First-principles data

r2SCAN gives KInTe2 (I4/mcm) an atomic volume of 35.2 Å³ per atom. As measured, it has a volume of 33.53 Å³/atom (diffraction). r2SCAN predicts that tetragonal YAgMgF₆ (yttrium silver magnesium fluoride) (P4₂nm, tetragonal) (remark: signs depend on the cell's orientation) has a 51 component of the linear electro-optic tensor r of 0.70 pm/V, a 33 component of the linear electro-optic tensor r of -0.65 pm/V and a 13 component of the linear electro-optic tensor r of 0.58 pm/V. r2SCAN predicts that ThMg35B72 (Cm) has an E_f of -0.14 eV per atom. r2SCAN+U+rVV10 predicts that tetragonal dirubidium manganese tetrachloride(101) surface (I4/mmm, tetragonal) (top layer half a plane of Cl, then Rb) has an outward relaxation of surface Cl atoms relative to the slab center of 0.06 angstrom.